{"formula": "SrCuAl2", "sg": "Cmcm", "xc": "r2SCAN meta-GGA", "shortest Cu–Al distance [Å]": 2.49, "shortest Sr–Cu distance [Å]": 3.20}
{"formula": "Co3FeHf2", "sg": "R-3m, No. 166", "xc": "r2SCAN meta-GGA", "DOS at the Fermi level (SOC included) [per eV per atom]": 0.61, "cohesive energy with SOC [eV per atom]": 5.37}
{"formula": "Ga2MgSiN4", "sg": "I-42m, No. 121", "xc": "HSE06 hybrid DFT", "high-frequency dielectric constant ε∞": 4.61, "refractive index": 2.15, "optical birefringence": 0.015, "reflectance R (hν < Eg)": 0.133, "clamped-ion polarisability [Å³ per formula unit]": 11.4}
{"formula": "InTaTe2O8", "sg": "Pca2_1, No. 29", "xc": "r2SCAN shifted to the HSE06 gap", "n (E ∥ a, λ = 589 nm)": 2.25, "refractive index along the b axis at 589 nm": 2.14, "c-axis refractive index at 589 nm": 2.19}
{"formula": "Sr4Ta2O9", "sg": "P63/m", "case": "Ti on Ta's site", "xc": "HSE06 hybrid DFT", "transition level ε(1+/1−) measured from the VBM [eV]": 1.40, "transition level ε(1+/1−) measured down from the CBM [eV]": 4.49, "transition level ε(1−/2−) measured from the VBM [eV]": 5.22, "transition level ε(1−/2−) measured down from the CBM [eV]": 0.67}
{"formula": "CuCo2Sc3", "sg": "P4/mmm, No. 123", "xc": "r2SCAN meta-GGA", "abs(CQ) for Cu [MHz]": 7.93, "highest nuclear quadrupole resonance frequency of copper [MHz]": 3.96}
{"formula": "BiSbS3", "sg": "C2/m, No. 12", "xc": "r2SCAN+rVV10", "remark": "elastically unstable", "stiffness coefficient c44 [GPa]": 15.1, "stiffness coefficient c55 [GPa]": 23.5, "stiffness coefficient c66 [GPa]": 0.3, "stiffness coefficient c15 [GPa]": 8.2, "stiffness coefficient c25 [GPa]": -1.8, "stiffness coefficient c35 [GPa]": 11.8}
{"formula": "GaBa2Se4", "sg": "P2_1/c, No. 14", "xc": "r2SCANh", "calculated minimum vertical gap between the valence and conduction bands [eV]": 1.97, "experimental value": "band gap = 1.63 eV (UV/vis/NIR diffuse reflectance)"}
{"formula": "Ni3K4Si12P8", "sg": "Pm-3n, No. 223", "xc": "r2SCAN meta-GGA", "density [g/cc]": 3.03, "energy relative to competing phases [meV atom⁻¹]": 250, "cohesive energy [eV per atom]": 3.90}
{"formula": "GaP (110) [F-43m]/Ca4P2O (001) [I4/mmm] heterostructure", "xc": "r2SCAN+rVV10 with HSE06 band edges", "valence band lineup (GaP measured from Ca4P2O) [eV]": 0.20, "conduction band lineup (GaP measured from Ca4P2O) [eV]": 0.37}
{"formula": "IrSr3Ba", "sg": "Cmcm, No. 63", "xc": "r2SCAN+rVV10", "CIELAB lightness": 74, "CIELAB a*": -3, "b*": 3, "CIELAB chroma C*": 4}
{"formula": "Ga3BN2Sb2", "sg": "Pm", "xc": "HISS", "calculated energy band gap [eV]": 0.00}
{"formula": "KAl(CO3)2", "sg": "R-3", "case": "at 600 K", "xc": "r2SCAN meta-GGA", "median heat-carrier speed in the most thermally conductive direction [km s⁻¹]": 2.8, "median relaxation time τ of the heat carriers in the direction of maximum thermal conductivity [ps]": 1.7}
{"formula": "ScGa0.5Si0.5", "sg": "Cmcm, No. 63", "case": "configurationally random alloy", "xc": "r2SCAN meta-GGA", "formation enthalpy [eV per atom]": -0.78}
{"formula": "Cu2HgO4", "sg": "I41/a", "xc": "r2SCAN with spin–orbit coupling", "remark": "The undoped crystal's own electrons and holes change the coefficient by 10 μV/K or more up to 10²⁰ per cm³ at 600 K and up to 10²¹ at 900 K, and the second set's often at heavier doping and lower temperature too. Those values, of which some even have their sign reversed, hang on the gap, and on giving electrons and holes the same relaxation time. r2SCAN usually makes a gap too narrow. HSE06 gives these bands a gap of 1.58 eV", "S (undoped, τ ∝ 1/DOS, 300 K) [μV K⁻¹]": -617, "S (undoped, τ ∝ 1/DOS, 600 K) [μV K⁻¹]": -396, "S (undoped, τ ∝ 1/DOS, 900 K) [μV K⁻¹]": -298}
{"formula": "Mn2TaB4", "sg": "Immm, No. 71", "xc": "r2SCAN meta-GGA", "net magnetic moment μ [μB/atom]": 0.66}
{"formula": "orthorhombic perovskite VCaO3", "xc": "r2SCAN+U", "dE_g/dP [meV/GPa]": -12.0, "calculated change in the smallest direct energy gap per unit volumetric strain [eV]": 0.32, "relative change in magnetic moment per unit volumetric strain, (dM/M)/(dV/V)": 0.67, "bulk modulus (K) [GPa]": 186}
{"formula": "Zn2Ni5La2", "sg": "R-3m, No. 166", "xc": "r2SCAN meta-GGA", "resistivity–mean free path product along the worst axis [×10⁻¹⁶ Ω m²]": 22.1}
{"formula": "AgCaBa", "sg": "P2_1/c, No. 14", "xc": "r2SCAN meta-GGA", "minimum plasma frequency over polarization directions [eV]": 2.17, "principal plasma energy ratio ħω_p,mid/ħω_p,max": 0.87, "solar absorptance of a flat surface [%]": 34, "T_vis (daylight, 10 nm thick film) [%]": 53, "−Re(ε)/Im(ε) at a wavelength of 633 nm": 1.13, "633 nm reflectivity [%]": 68}
{"formula": "RuMnCaAs2", "sg": "I-4m2, No. 119", "xc": "r2SCAN meta-GGA", "N_3d(EF) of Ca in states/(eV·Ca atom)": 0.25, "N_3d(EF) of Mn in states/(eV·Mn atom)": 0.38, "N_4d(EF) of Ru in states/(eV·Ru atom)": 0.88, "N_4s(EF) of As in states/(eV·As atom)": 0.043, "N_4p(EF) of As in states/(eV·As atom)": 0.30}
{"formula": "LuBiO4", "sg": "P2/c", "case": "(001) surface, 10.8 Å film", "xc": "HISS", "surface electron affinity χ [eV]": 6.02}
{"formula": "spinel Sn3N4", "sg": "Fd-3m", "xc": "r2SCAN meta-GGA", "formation enthalpy [eV per atom]": 0.09}
{"formula": "Bi2CdBa2", "sg": "Ibam, No. 72", "xc": "r2SCAN+rVV10", "average Bader volume of Ba [Å^3]": 31.8, "average Bader volume of Cd [Å^3]": 23.4, "average Bader volume of Bi [Å^3]": 54.8}
{"formula": "SnCa2O4(100) surface", "sg": "Pbam, No. 55", "case": "d_slab = 14.3 Å", "xc": "DFT (PBEsol)", "calculated minimum direct band gap [eV]": 1.896, "experimental value": "bulk SnCa2O4 (Pbam): band gap = 5.05 eV"}
{"formula": "ThSrNa2Br8", "sg": "P2/m, No. 10", "xc": "r2SCAN with spin–orbit coupling", "magnitude of the valence-band spin splitting [meV]": 0.00, "valence-band spin-splitting coefficient α [eV Å]": 0.00, "conduction-band spin splitting [meV]": 0.00, "conduction-band spin-splitting coefficient α [eV Å]": 0.00}
{"formula": "SrTiP2O8", "sg": "C2/c, No. 15", "case": "CB electrons", "xc": "HSE06 with spin–orbit coupling", "thermopower at 600 K for a doping level of 1e+18 cm⁻³ [μV K⁻¹]": -785, "thermopower at 600 K for a doping level of 1e+19 cm⁻³ [μV K⁻¹]": -587, "thermopower at 600 K for a doping level of 1e+20 cm⁻³ [μV K⁻¹]": -388, "thermopower at 600 K for a doping level of 1e+21 cm⁻³ [μV K⁻¹]": -185}
{"formula": "C13H20O6S", "sg": "P-1, No. 2", "xc": "r2SCAN+rVV10", "average volume per atom [Å³ per atom]": 7.9}
{"formula": "RbGeTaS5", "sg": "P-1, No. 2", "xc": "r2SCAN+rVV10", "formation enthalpy [eV per atom]": -1.01}
{"formula": "Cs2V5O13", "sg": "I4mm", "xc": "r2SCAN+U", "average volume per atom [Å³ per atom]": 17.9}
{"formula": "BaLaAg2", "sg": "Pmn21", "xc": "r2SCAN meta-GGA", "N_5d(EF) of Ba in states/(eV·Ba atom)": 0.98, "N_5d(EF) of La in states/(eV·La atom)": 1.60, "N_4f(EF) of La in states/(eV·La atom)": 0.14, "N_4d(EF) of Ag in states/(eV·Ag atom)": 0.038}
{"formula": "Co3AlMo2Ti6", "sg": "Cmmm, No. 65", "xc": "EAM (force field)", "average volume per atom [Å³ per atom]": 15.7}
{"formula": "Ga2PdCaGe", "sg": "Imm2, No. 44", "xc": "r2SCAN meta-GGA", "Re εr at 633 nm wavelength": 5.3, "imaginary part of the relative permittivity at 633 nm": 18}